hexagonal Ir₆MnRu in P6̄m2 by r2SCAN → E_hull 19 meV per atom, cohesive energy (E_coh) 6.66 eV atom⁻¹, total DOS at the Fermi energy 0.84 per eV per atom, Sommerfeld constant without mass enhancement 15.76 mJ/(mol K²), mass per unit volume 19.41 g/cm^3, energy of formation including the spin-orbit interaction -0.131 eV atom⁻¹
rhombohedral AlInO₂ in R3̄m by r2SCAN → S_vib at 50 K 4.4 J/(mol K), S_vib at 100 K 16.8 J/(mol K), S_vib at 200 K 45.2 J/(mol K), S_vib at 298 K 71.6 J/(mol K), S_vib at 600 K 130.8 J/(mol K), S_vib at 1000 K 179.2 J/(mol K)
cubic Ca₂Ir₃O₉ in Im3̄ by r2SCAN → E_hull 65 meV per atom, cohesive energy (E_coh) 5.20 eV atom⁻¹, total DOS at the Fermi energy 0.23 per eV per atom, Sommerfeld constant without mass enhancement 7.7 mJ/(mol K²), mass per unit volume 6.76 g/cm^3, energy of formation including the spin-orbit interaction -1.575 eV atom⁻¹
alpha-chromium(IV) fluoride (CrF4) by r2SCAN+U+rVV10 → S_vib at 50 K 10.5 J/(mol K), S_vib at 100 K 33.5 J/(mol K), S_vib at 200 K 77.5 J/(mol K), S_vib at 298 K 113.0 J/(mol K), S_vib at 600 K 188.5 J/(mol K), S_vib at 1000 K 249.0 J/(mol K)
triclinic In₂(C₂O₄)(SeO₃)₂·4H₂O in P1̄ by r2SCAN+rVV10 → Cv(50 K) 81 J/(mol K), Cv(100 K) 190 J/(mol K), Cv(200 K) 325 J/(mol K), Cv(298 K) 409 J/(mol K), Cv(600 K) 532 J/(mol K), Cv(1000 K) 599 J/(mol K)
scheelite-type scandium orthovanadate (ScVO4) in I4₁/a by r2SCAN, harmonic → first phonon band gap edge ratio from r2SCAN (upper/lower, 1 when there is no gap) 1.3, r2SCAN zero-point vibrational energy 74.8 meV per atom, phonon entropy at 298 K calculated with r2SCAN 100.8 J/(mol K)
tetragonal NPdSr in P4₂/mmc by r2SCAN → E_hull 62 meV per atom, cohesive energy (E_coh) 4.16 eV atom⁻¹, total DOS at the Fermi energy 0.40 per eV per atom, Sommerfeld constant without mass enhancement 2.82 mJ/(mol K²), mass per unit volume 6.15 g/cm^3
LiRuIn2 in Fm-3m by PBEsol+DMFT → Sommerfeld coefficient γ 5.436 mJ/(mol K²)
ScZr4Co5 in P4/mmm, (101) surface, 9.2 Å film by PBEsol+DMFT → Sommerfeld coefficient γ 52.36 mJ/(mol K²)
Y2ScSb3 in C2/m by r2SCAN+rVV10 → E_hull 13 meV per atom, cohesive energy (E_coh) 4.85 eV atom⁻¹, total DOS at the Fermi energy 0.12 per eV per atom, Sommerfeld constant without mass enhancement 1.74 mJ/(mol K²), mass per unit volume 5.79 g/cm^3, energy of formation including the spin-orbit interaction -1.301 eV atom⁻¹
Te₀.₅₅Se₀.₃₂Ge₀.₁₃ glass by r2SCAN+rVV10 (remark: a learned potential made the glass) → vibrational entropy S_vib at 300 K 5.68 k_B per atom, vibrational zero-point energy 21.2 meV per atom
hexagonal RuSiTi in P6̄2m by PBEsol+DMFT → Sommerfeld coefficient γ 4.965 mJ/(mol K²)
hexagonal GeHf₃Si₂V₃ in P6̄2m by PBEsol+DMFT → Sommerfeld coefficient γ 14.940 mJ/(mol K²)
ZrTeSe2 in P21/m by r2SCAN+rVV10 → E_hull 46 meV per atom, cohesive energy (E_coh) 4.60 eV atom⁻¹, total DOS at the Fermi energy 0.05 per eV per atom, Sommerfeld constant without mass enhancement 0.44 mJ/(mol K²), mass per unit volume 6.08 g/cm^3, energy of formation including the spin-orbit interaction -1.130 eV atom⁻¹
orthorhombic Au₂Mo in Cmcm by PBEsol+DMFT → Sommerfeld coefficient γ 7.614 mJ/(mol K²)
RhPt3Sb4 in P2/m by r2SCAN → E_hull 10 meV per atom, cohesive energy (E_coh) 4.53 eV atom⁻¹, total DOS at the Fermi energy 0.41 per eV per atom, Sommerfeld constant without mass enhancement 7.76 mJ/(mol K²), mass per unit volume 11.96 g/cm^3, energy of formation including the spin-orbit interaction -0.424 eV atom⁻¹
monoclinic LaMn₁₀Si₂ in C2 by r2SCAN → E_hull 89 meV per atom, cohesive energy (E_coh) 3.66 eV atom⁻¹, total DOS at the Fermi energy 0.75 per eV per atom, Sommerfeld constant without mass enhancement 23.0 mJ/(mol K²), mass per unit volume 6.28 g/cm^3
tetragonal Al₈Fe₄Mg in I4/mmm by r2SCAN → cohesive energy (E_coh) 4.00 eV atom⁻¹, total DOS at the Fermi energy 0.42 per eV per atom, Sommerfeld constant without mass enhancement 13.0 mJ/(mol K²), mass per unit volume 4.13 g/cm^3
rhombohedral Ag₄CaMg₂Zn in R3̄m by r2SCAN → E_hull 88 meV per atom, cohesive energy (E_coh) 2.45 eV atom⁻¹, total DOS at the Fermi energy 0.33 per eV per atom, Sommerfeld constant without mass enhancement 6.32 mJ/(mol K²), mass per unit volume 6.12 g/cm^3
tetragonal GeLa₂Ni₄P₃ in P4mm by r2SCAN, quasi-harmonic to first order, at constant pressure, with the electrons' part, if any → heat capacity at constant pressure at 300 K (r2SCAN) 244 J/(mol K)
IrNi₄, (100)-oriented slab, approx. thickness: 8 Å, orientation: {310} (parent cubic basis), substitution: Pt for outermost Ni by PBEsol+DMFT → Sommerfeld coefficient γ 45.370 mJ/(mol K²)
cubic Co₇Nb in Fm3̄m by PBEsol+DMFT → Sommerfeld coefficient γ 59.792 mJ/(mol K²)
triclinic Cl₈H₂KTe in P1̄ by r2SCAN+rVV10 → E_hull 46 meV per atom, cohesive energy (E_coh) 2.47 eV atom⁻¹, total DOS at the Fermi energy 0.26 per eV per atom, Sommerfeld constant without mass enhancement 7.4 mJ/(mol K²), mass per unit volume 2.34 g/cm^3, energy of formation including the spin-orbit interaction -0.915 eV atom⁻¹
rhombohedral CrTa₇ in R3̄m by r2SCAN → E_hull 66 meV per atom, cohesive energy (E_coh) 7.34 eV atom⁻¹, total DOS at the Fermi energy 1.02 per eV per atom, Sommerfeld constant without mass enhancement 19.28 mJ/(mol K²), mass per unit volume 15.62 g/cm^3, energy of formation including the spin-orbit interaction 0.055 eV atom⁻¹
orthorhombic IrO₃Sr by r2SCAN → 300 K volume 12.43 Å^3/atom, density at 300 K 8.76 g/cm^3, static bulk modulus B0 189 GPa, 0 K bulk modulus 184 GPa, 300 K bulk modulus 182 GPa, isobaric heat capacity at 300 K 105.5 J/(mol K) [observed: bulk modulus 187.1 GPa]
AlB2-type niobium diboride (NbB2) in P6/mmm by PBEsol+DMFT → Sommerfeld coefficient γ 2.613 mJ/(mol K²) [observed: Sommerfeld coefficient 2.22 mJ/(mol K²) (roughly, below 10 K, by relaxation calorimetry, on a polycrystal)]
SnGeOx glass (Sn:Ge = 80:20) by r2SCAN+rVV10 (remark: a learned potential made the glass) → vibrational entropy S_vib at 300 K 2.31 k_B per atom, vibrational zero-point energy 71.2 meV per atom
glassy Fe₀.₇₃B₀.₁₆Ta₀.₁₁ by r2SCAN (remark: a learned potential made the glass) → vibrational entropy S_vib at 300 K 3.25 k_B per atom, vibrational zero-point energy 45.1 meV per atom
monoclinic CaPdSi in P2₁/c by r2SCAN → S_vib at 50 K 9.3 J/(mol K), S_vib at 100 K 31.2 J/(mol K), S_vib at 200 K 69.3 J/(mol K), S_vib at 298 K 95.7 J/(mol K), S_vib at 600 K 146.1 J/(mol K), S_vib at 1000 K 183.9 J/(mol K)
ScFeIn2 in Cmcm by r2SCAN → E_hull 208 meV per atom, cohesive energy (E_coh) 3.51 eV atom⁻¹, total DOS at the Fermi energy 0.54 per eV per atom, Sommerfeld constant without mass enhancement 5.12 mJ/(mol K²), mass per unit volume 6.85 g/cm^3
Lu2Cr2CSi2 in Fmmm by PBEsol+DMFT → Sommerfeld coefficient γ 18.207 mJ/(mol K²)
MgMn2Pt9 in P4/mmm by r2SCAN → E_hull 0.0 meV per atom, cohesive energy (E_coh) 5.50 eV atom⁻¹, total DOS at the Fermi energy 0.77 per eV per atom, Sommerfeld constant without mass enhancement 21.7 mJ/(mol K²), mass per unit volume 17.43 g/cm^3, energy of formation including the spin-orbit interaction -0.529 eV atom⁻¹